| Crystal | Space group | observed | Method | Remark | Result |
|---|---|---|---|---|---|
| W–Si glass (70 at.% W and 30 at.% Si) | - | - | r2SCAN | a learned potential made the glass | density 14.976 g/cm³; mean coordination 12.297; mean bond length 2.800 Å; formation energy 0.148 eV/atom |
| ordered Bi₂Te₁.₅S₁.₅ | R3m | - | rev-vdW-DF2 | - | density 7.21 g/cm³; energy above competing phases 10 meV/atom |
| amorphous Al₀.₄₆Zr₀.₃Si₀.₁₅Hf₀.₀₉O₁.₇₇ | - | - | r2SCAN+rVV10 | a learned potential made the glass | density 4.50 g/cm³ |
| InTi4Se8 | R-3m | - | r2SCAN+rVV10 | - | density 5.02 g/cm³; energy above competing phases 27 meV/atom; cohesive energy 4.59 eV/atom; states at Fermi level 0.37 per eV per atom |
| Fe₇Ni₅ | Cmmm | - | r2SCAN | - | density 8.31 g/cm³; energy above competing phases 55 meV/atom; cohesive energy 4.69 eV/atom; states at Fermi level 0.68 per eV per atom |
| CsCuTiSeS₂ | Cmc2₁ | - | r2SCAN+rVV10 | - | density 4.55 g/cm³; energy above competing phases 9 meV/atom; cohesive energy 4.39 eV/atom |
| KCuO | I4/mmm | a = 9.35, c = 5.44 Å (diffraction); KCuO (KAgO type, I-4m2): density 3.27 g/cm³ (directly measured density) | r2SCAN | - | density 3.360 g/cm³; mean distance to the nearest neighbour 2.112 Å; lattice constant a 9.245 Å; lattice constant c 5.488 Å; mean distance from the K site to its 4 nearest neighbours 2.729 Å |
| cesium tellurate | I4/mmm | - | HSE06 | - | density 5.778 g/cm³; mean distance to the nearest neighbour 2.196 Å; lattice constant a 4.019 Å; lattice constant c 16.28 Å; mean distance from the Cs site to its 9 nearest neighbours 3.143 Å |
| Au2RuSe3 | C2/m | - | r2SCAN+rVV10 | - | density 9.03 g/cm³; energy above competing phases 245 meV/atom; cohesive energy 3.80 eV/atom; states at Fermi level 0.42 per eV per atom |
| Ba₃Fe₃O₆(AsO₄) | P2₁3 | - | r2SCAN+U | - | density 4.32 g/cm³; energy above competing phases 143 meV/atom |
| PtMoS₄ | P312 | - | r2SCAN+rVV10 | - | density 6.25 g/cm³; energy above competing phases 13 meV/atom; cohesive energy 4.78 eV/atom |
| Ca₂DyTaO₆ | P2₁/c | - | r2SCAN | - | density 6.60 g/cm³; energy above competing phases 4 meV/atom |
| Mo₃Ir | Pm3̄n | - | LDA | - | density 13.45 g/cm³; energy above competing phases 72 meV/atom; states at Fermi level 1.17 per eV per atom |
| La2PtO4 | I4/mmm | - | r2SCAN | - | density 8.44 g/cm³; energy above competing phases 76 meV/atom; states at Fermi level 0.27 per eV per atom |
| MgGe2Te2 | P-3m1 | - | r2SCAN+rVV10 | - | density 5.05 g/cm³; energy above competing phases 73 meV/atom; cohesive energy 3.36 eV/atom; states at Fermi level 0.12 per eV per atom |
| Ba2Ru3O9 | I23 | - | r2SCAN | - | density 5.76 g/cm³; energy above competing phases -6 meV/atom; cohesive energy 5.27 eV/atom; states at Fermi level 0.12 per eV per atom |
| Tb₁₂P₃Se₁₀ | R3̄m | - | r2SCAN | - | density 7.44 g/cm³; energy above competing phases 50 meV/atom; states at Fermi level 0.30 per eV per atom |
| Zr₂Cr₃Si₅ | P1 | - | r2SCAN | - | density 5.33 g/cm³; energy above competing phases 123 meV/atom; cohesive energy 4.93 eV/atom; states at Fermi level 0.45 per eV per atom |
| Sr₂Mg₂P₃ | C2/m | - | r2SCAN | - | density 3.12 g/cm³; energy above competing phases 32 meV/atom; cohesive energy 3.60 eV/atom |
| Fe₂ZrS₇ | Pmn2₁ | - | r2SCAN+rVV10 | - | density 4.22 g/cm³; energy above competing phases 123 meV/atom; cohesive energy 4.53 eV/atom |
| AgGaGe2Se6 | Cc | AgGaGe2Se6 (orthorhombic γ-phase, Fdd2): density 4.9592 g/cm³ (calculated from X-ray cell) | r2SCAN+rVV10 | - | density 5.02 g/cm³; energy above competing phases 18 meV/atom; cohesive energy 3.43 eV/atom |
| La2Ni3AuAs4 | P-4m2 | - | r2SCAN | - | density 8.73 g/cm³ |
| Ti₅V | Amm2 | - | r2SCAN | - | density 4.839 g/cm³; mean distance to the nearest neighbour 2.761 Å; lattice constant a 4.377 Å; lattice constant b 3.191 Å; lattice constant c 14.26 Å; mean distance from the V site to its 14 nearest neighbours 2.965 Å |
| AuAg₂In₂ | I4mm | - | r2SCAN | - | density 10.66 g/cm³; mean distance to the nearest neighbour 2.825 Å; lattice constant a 3.686 Å; lattice constant c 14.72 Å; mean distance from the Ag site to its 9 nearest neighbours 2.941 Å |
| amorphous Co62B23Zr9Mo6 | - | - | r2SCAN | a learned potential made the glass | density 8.128 g/cm³; formation energy -0.061 eV/atom |
| amorphous Ga₀.₉₁In₀.₀₉Ox | - | - | r2SCAN+rVV10 | a learned potential made the glass | density 5.471 g/cm³; Young's modulus 124.507 GPa; mean coordination of the cations 4.742; mean bond length 1.925 Å; formation energy -1.982 eV/atom |
| amorphous Bi₀.₆₇W₀.₃₃O₁.₉₉₅ | - | - | r2SCAN+rVV10 | a learned potential made the glass | density 7.525 g/cm³; Young's modulus 39.600 GPa; mean coordination of the cations 5.505; mean bond length 2.188 Å; formation energy -1.771 eV/atom |
| amorphous SiAlScOxNy (Si:Al:Sc = 68:26:6, O:N = 65:35) | - | - | a learned potential | - | density 2.753 g/cm³; number density 80.619 atoms/nm³; mean coordination of the cations 4.136 |
| amorphous Hf₀.₈₁Si₀.₁Zr₀.₀₉O₂ | - | - | r2SCAN+rVV10 | a learned potential made the glass | density 8.509 g/cm³; Young's modulus 148.925 GPa; mean coordination of the cations 6.220; mean bond length 2.082 Å; formation energy -3.644 eV/atom |
| YReNSeF₂ | P1̄ | - | r2SCAN+rVV10 | - | density 6.88 g/cm³; energy above competing phases 97 meV/atom; cohesive energy 5.92 eV/atom |
| Ti₆C₄As | P6₃/mmc | - | r2SCAN | - | density 5.11 g/cm³; energy above competing phases 94 meV/atom; cohesive energy 6.52 eV/atom; states at Fermi level 0.53 per eV per atom |
| spinel cobalt chromite | Fd3̄m | density 5.14 g/cm³ (298 K), a = 8.332 Å (spinel, X-ray diffraction) | r2SCAN | not the ground state | density 5.167 g/cm³; mean distance to the nearest neighbour 1.979 Å; lattice constant a 8.356 Å; mean distance from the Cr site to its 6 nearest neighbours 2.000 Å |